monoclinic SnSiSe3 (C2/m, No. 12) by hybrid DFT (HSE06) -> calculated lowest direct bandgap 1.48 eV
tetragonal ordered Sr0.5Ca0.5S (P4/mmm, No. 123) by hybrid DFT (HSE06) -> calculated lowest direct bandgap 3.44 eV, calculated energy gap including spin-orbit interaction 3.40 eV
paraelectric hexagonal GaYO3 by hybrid DFT (HSE06) -> calculated lowest direct bandgap 4.68 eV, calculated energy gap including spin-orbit interaction 4.38 eV
orthorhombic AlRb2CsAs2 (Ibam, No. 72) by hybrid DFT (HSE06) -> calculated lowest direct bandgap 1.01 eV, calculated energy gap including spin-orbit interaction 1.01 eV
tetragonal V4Ca4Na5O17 (I-4, No. 82) by r2SCAN+U -> calculated lowest direct bandgap 1.89 eV
Cs3Ta(O2)4 (I-42m) by hybrid DFT (HSE06) -> calculated lowest direct bandgap 5.49 eV, calculated energy gap including spin-orbit interaction 5.30 eV, ρ 4.98 g/cm³, energy above the lowest-energy combination of other phases 117 meV per atom
monoclinic Pb2CuO9PS (P21/m, No. 11) by DFT (r2SCAN) -> calculated lowest direct bandgap 1.01 eV, calculated energy gap including spin-orbit interaction 1.02 eV
Mg2CoWO6 (R3) by hybrid DFT (HSE06) -> calculated lowest direct bandgap 3.55 eV, calculated energy gap including spin-orbit interaction 3.45 eV
tetragonal AuF (I41/amd, No. 141) by hybrid DFT (HSE06) -> calculated lowest direct bandgap 1.60 eV, calculated energy gap including spin-orbit interaction 1.38 eV, calculated direct gap Eg,dir with spin-orbit coupling included 1.38 eV
monoclinic C2H3Cl3 (P21/c, No. 14) by hybrid DFT (HSE06) -> calculated lowest direct bandgap 6.66 eV, calculated energy gap including spin-orbit interaction 6.59 eV
monoclinic Sn2UTl3S6 (C2/m, No. 12) by hybrid DFT (HSE06) -> calculated lowest direct bandgap 1.70 eV
Ca2PtO4 (Imma) by DFT (r2SCAN) -> calculated lowest direct bandgap 1.64 eV, calculated energy gap including spin-orbit interaction 1.43 eV
SrRhOsO6 (P312) by hybrid DFT (HSE06) -> calculated lowest direct bandgap 1.21 eV
tetragonal MoVO5 (P4/n, No. 85) by B3LYP -> calculated lowest direct bandgap 3.50 eV [experimental value: band gap 1.6 eV (photoacoustic spectroscopy)]
monoclinic C3H6N4O5 (P21/c, No. 14) by hybrid DFT (HSE06) -> calculated lowest direct bandgap 5.19 eV, calculated energy gap including spin-orbit interaction 5.18 eV
trigonal Mg2RaAs2 (P-3m1, No. 164) by hybrid DFT (HSE06) -> calculated lowest direct bandgap 1.84 eV, calculated energy gap including spin-orbit interaction 1.59 eV, calculated direct gap Eg,dir with spin-orbit coupling included 1.73 eV
TlSr2SbO6 (R-3) by hybrid DFT (HSE06) -> calculated lowest direct bandgap 2.35 eV
trigonal Ru2BiO6 (P-31m, No. 162) by hybrid DFT (HSE06) -> calculated lowest direct bandgap 0.70 eV
monoclinic Bi2OS2 (C2/m, No. 12) by hybrid DFT (HSE06) -> calculated lowest direct bandgap 2.15 eV [experimental value: Bi2OS2 (P4/nmm): optical gap 0.99 eV (from a Tauc plot that assumes a direct transition, at an unstated temperature, by diffuse reflectance, on a powder)]
1:2 ordered perovskite Ta2MgBa3O9 by GW (G₀W₀@r2SCAN) -> calculated lowest direct bandgap 5.68 eV, Z(VBM) 0.76, quasiparticle renormalization factor Z at the CBM 0.82, calculated energy gap including spin-orbit interaction 5.35 eV, calculated direct gap Eg,dir with spin-orbit coupling included 5.55 eV
tetragonal OsScO4 (I41md, No. 109) by hybrid DFT (HSE06) -> calculated lowest direct bandgap 1.65 eV, calculated energy gap including spin-orbit interaction 1.54 eV
monoclinic RbNbO8P2 (P21/c, No. 14) by DFT (r2SCAN) -> calculated lowest direct bandgap 3.90 eV
orthorhombic CoYbCsS3 (Cmcm, No. 63) by hybrid DFT (HSE06) -> calculated lowest direct bandgap 2.11 eV
SrY2O4 (Pnma) by DFT (r2SCAN) -> calculated lowest direct bandgap 4.29 eV [experimental value: band gap 6.1 eV (vacuum-ultraviolet reflectance)]
CsCrCl3 (C2/c) by r2SCAN+U+rVV10 -> calculated lowest direct bandgap 1.64 eV
cubic ZrOSe (P213, No. 198) by hybrid DFT (HSE06) -> calculated lowest direct bandgap 3.62 eV, calculated energy gap including spin-orbit interaction 2.80 eV
ZnGe(SO4)3 (R3c) by hybrid DFT (HSE06) -> calculated lowest direct bandgap 4.96 eV, calculated energy gap including spin-orbit interaction 4.94 eV
trigonal Ag2BaTe2 (P-3m1, No. 164) by hybrid DFT (HSE06) -> calculated lowest direct bandgap 1.81 eV, calculated energy gap including spin-orbit interaction 1.56 eV, calculated direct gap Eg,dir with spin-orbit coupling included 1.56 eV
tetragonal Rb2CuCl4·2H2O (P42/mnm, No. 136) by hybrid DFT (HSE06) -> calculated lowest direct bandgap 3.81 eV
rhombohedral SrMnS2O8 (R-3, No. 148) by hybrid DFT (HSE06) -> calculated lowest direct bandgap 6.68 eV
monoclinic Pu3CrRb2O12 (C2/m, No. 12) by hybrid DFT (HSE06) -> calculated lowest direct bandgap 1.93 eV
monoclinic C15H15BrN4 (P21/m, No. 11) by hybrid DFT (HSE06) -> calculated lowest direct bandgap 3.88 eV, calculated energy gap including spin-orbit interaction 3.74 eV